Mo₃Rh₂Co (P-6m2, #187)
functional: HSE06
computed band gap: 0.0 eV

amorphous Sb53Te26Se21
functional: r2SCAN+rVV10
remark: a learned potential made the glass
density: 5.74 g/cm³

ZrSnPt₂Se₈ (P1, #1), +1% biaxial strain in the (001) plane
functional: r2SCAN+rVV10
volume: 24 Å³ per atom

Sr₂SnGe₂ (P4/mbm, #127)
functional: r2SCAN
elastic constant (C11): 63.0 GPa
elastic constant (C12): 35.2 GPa
elastic constant (C13): 24.4 GPa
elastic constant (C33): 99.2 GPa
elastic constant (C44): 36.5 GPa
elastic constant (C66): 26.8 GPa

MoPt4 (I4/m), +0.5% biaxial strain in the (001) plane
functional: HSE06
lowest optical phonon at the zone centre (negative if imaginary): 112.9 cm⁻¹

Ba₂CeBe₂P₄ (C2/m, #12)
functional: r2SCAN
band centre from the valence band top (filled shells, P 3p): -1.85 eV

Cs2NaAl3F12 (R-3m)
functional: r2SCAN
shear modulus: 27.2 GPa
Young's modulus: 70.0 GPa
Poisson ratio: 0.29
density: 3.82 g/cm³
hydrostatic bulk modulus: 52.0 GPa
universal anisotropy index: 1.8

C₁₀H₁₀O₂S₂ (C2/c, #15)
functional: r2SCAN+rVV10
volume: 10 Å³ per atom
expt.: volume 10.54 Å³/atom (153 K, diffraction)

HfSnO₄ (I-4m2, #119), +0.8% biaxial strain in the (110) plane
functional: r2SCAN
computed band gap: 3.8 eV

Mn₅Si₂O₁₀ (P2₁/c, #14)
functional: r2SCAN+U
energy above hull: 32 meV/atom
density: 4.25 g/cm³

TiNbPd₈ (P4/m, #83)
functional: MACE-MPA-0 (machine-learned potential)
volume: 16 Å³ per atom

Ca₃BN₃ (P4/mmm, #123), v(Ca), site 2h at 0.5 0.5 0.28
functional: r2SCAN with HSE06 band edges
transition level above valence band (0/-1): 0.05 eV
transition level below conduction band (0/-1): 1.28 eV
transition level above valence band (-1/-2): 0.20 eV
transition level below conduction band (-1/-2): 1.13 eV